DFT results

rhombohedral CuGePS in R3m, fluorine atom occupying a sulfur lattice site; r2SCAN with HSE06 band edges; (+1/−1) level relative to the valence band maximum: 0.45 eV; (+1/−1) level's depth below the conduction band minimum: 0.19 eV
interface between PtGe2 and InAlP2(110); r²SCAN; specific interface energy γi: 0.54 J/m2
tetragonal V2Ru3Pt in I41/amd; r²SCAN; heat of formation: -0.2 eV/atom
orthorhombic Ni3Rh2 in Immm; r²SCAN; mean atomic volume: 12 Å³/atom
tetragonal Hf2Zr2O in P4/mmm; r²SCAN; mean Bader effective charge QB of Hf: 0.08 e; mean Bader effective charge QB of Zr: 0.70 e; mean Bader effective charge QB of O: -1.55 e
MgAl2O4(100) (Fd-3m) deposited on Te(10-10) (P3121); r2SCAN+rVV10; shortest interatomic distance across the interface: 2.70 Å
trigonal GaBP2 in P3m1; GGA-PBEsol; K0: 110 GPa
tetragonal ZrTa3C4 in I4/mmm, (101) surface, top layer TaC, then TaC and TaC; r²SCAN; electron work function: 3.7 eV
RuZr5N5 in C2/m, +1.5% uniaxial strain along [100]; GGA-PBEsol (remark: doubtful); E(ε) − E(0): 1.724 meV per atom
orthorhombic yttrium borate (YBO3) in Cmcm; r²SCAN; D_calc: 4.50 g/cm3; signed distance to the hull of all other phases (positive above): -82 meV per atom; cohesive energy: 7.14 eV/atom
α-calcium pentafluoroaluminate, aluminum-on-calcium antisite; r2SCAN with HSE06 band edges (remark: further charges may be stable); emission FWHM at room temperature for hole capture in charge state -1: 0.91 eV
rhombohedral Mg3IrO6 in R-3; r²SCAN; heat of formation: -2.1 eV/atom
Pnma LaYO3(001) on F-43m HfPdSn(110); r2SCAN+rVV10; work of separation W_sep: 2.59 J/m2; shortest interatomic distance across the interface: 1.97 Å; interface dipole (ID): -2.88 eV
amorphous Sn74Ga26 oxide; r²SCAN (remark: a learned potential made the glass); dielectric constant κ (static): 13.544
monoclinic Mo3S3Se2Te in Cm, -1.5% biaxial strain in the (001) plane; HSE06+D3(BJ); mean atomic volume: 18 Å³/atom
orthorhombic Mg2InVN4 in Pmn21; r²SCAN; largest component of the Pockels tensor: 1.41 pm/V; largest product of the cubed refractive index and the Pockels coefficient: 21.7 pm/V; largest electro-optic n³r normalised to the permittivity along the field: 1.68 pm/V
monoclinic TlHF3 in C2/c; r2SCAN shifted to the HSE06 gap; calculated absorption threshold measured from the band-gap energy: 0.04 eV; photon energy hν at the 10 per micron onset of direct absorption: 4.19 eV; α at 589 nm (direct transitions only): 0.00 per μm; ideal solar cell efficiency for a 0.5 μm thick absorber with direct absorption only: 7.9 %
trigonal Sc2Hf3N4 in P-3m1; r²SCAN; root mean square atomic displacement (Sc, ∥ c, 298 K): 0.054 Å; rms thermal displacement of Sc atoms normal to the c axis at 298 K: 0.055 Å; root mean square atomic displacement (Hf, ∥ c, 298 K): 0.054 Å; rms thermal displacement of Hf atoms normal to the c axis at 298 K: 0.052 Å; root mean square atomic displacement (N, ∥ c, 298 K): 0.061 Å; rms thermal displacement of N atoms normal to the c axis at 298 K: 0.060 Å
monoclinic C4H10Cl2N10Zn in C2/c; r2SCAN+D3(BJ); mean atomic volume: 11 Å³/atom; vs experiment: volume = 11.06 Å³/atom (120 K, diffraction)
tetragonal Mg2VRh5B2 in P4/mbm; r²SCAN; D_calc: 8.31 g/cm3; signed distance to the hull of all other phases (positive above): 4 meV per atom; cohesive energy: 5.35 eV/atom; Fermi-level density of states: 0.27 per eV per atom
triclinic C15H12ClF2N3O3 in P-1; r2SCAN+rVV10; ⟨V_Bader⟩(C): 8.1 Å^3; ⟨V_Bader⟩(H): 5.9 Å^3; ⟨V_Bader⟩(O): 15.4 Å^3; ⟨V_Bader⟩(N): 12.0 Å^3; ⟨V_Bader⟩(Cl): 28.2 Å^3; ⟨V_Bader⟩(F): 13.9 Å^3
tetragonal LaCoSn2Bi in P4/mmm; r2SCAN+rVV10; Vzz(La): 11.6 ×10²¹ V/m²; La-site field-gradient asymmetry parameter: 0.00; abs(CQ) for La: 57.7 MHz; highest nuclear quadrupole resonance frequency of lanthanum: 12.4 MHz; Vzz(Co): 8.08 ×10²¹ V/m²; Co-site field-gradient asymmetry parameter: 0.00
In6TeO12 in R-3, Te vacancy, in the growth that favours it most; r2SCAN with HSE06 band edges (remark: further charges may be stable); defect formation energy of the +4 charge state for EF at the valence band edge: 2.47 eV; defect formation energy of the +3 charge state for EF at the valence band edge: 3.52 eV; defect formation energy of the +2 charge state for EF at the valence band edge: 5.62 eV; defect formation energy of the +1 charge state for EF at the valence band edge: 7.42 eV; defect formation energy of the 0 charge state for EF at the valence band edge: 9.08 eV; defect formation energy of the -1 charge state for EF at the valence band edge: 10.93 eV
rhombohedral ZnAlSbTe in R3m; r²SCAN; optical dielectric constant calculated with r2SCAN: 9.02
orthorhombic Ca3PtCu in Pmmn; r²SCAN; heat of formation: -0.5 eV/atom
rhombohedral Pb4GeTeS4 in R3m; r2SCAN shifted to the HSE06 gap + SOC; refractive index extrapolated to infinite wavelength: 4.59; optical permittivity ε_opt: 21.0; 589 nm refractive index: 4.91; birefringence Δn at long wavelengths: 0.096; birefringence Δn at 589 nm: 0.248; photon energy hν at the 1 per micron onset of direct absorption: 0.53 eV
hexagonal FeRu in P63/mmc; r²SCAN; D_calc: 10.04 g/cm3; signed distance to the hull of all other phases (positive above): 128 meV per atom; cohesive energy: 5.35 eV/atom; Fermi-level density of states: 0.78 per eV per atom
trigonal KLi2AcSb2 in P-3m1; r2SCAN+rVV10 shifted to the HSE06 gap; no(589 nm): 4.81; n (E ∥ c, λ = 589 nm): 3.49
C14 SmOs2; r²SCAN (remark: 4f levels left out); calculated bandgap energy: 0.0 eV
Ta4CN in C2/m; r²SCAN; root-mean-square displacement of nitrogen atoms along a at 298 K: 0.061 Å; rms vibrational amplitude of N in the b direction at 298 K: 0.060 Å; root mean square atomic displacement (N, ∥ c, 298 K): 0.058 Å
Y4GeTeS2 in P2/m; r²SCAN; mean atomic volume: 24 Å³/atom
tetragonal Ti2Ta2Ru in I4/mmm; mBEEF; density of states within about 0.2 eV of the Fermi energy: 1.084 states/eV per atom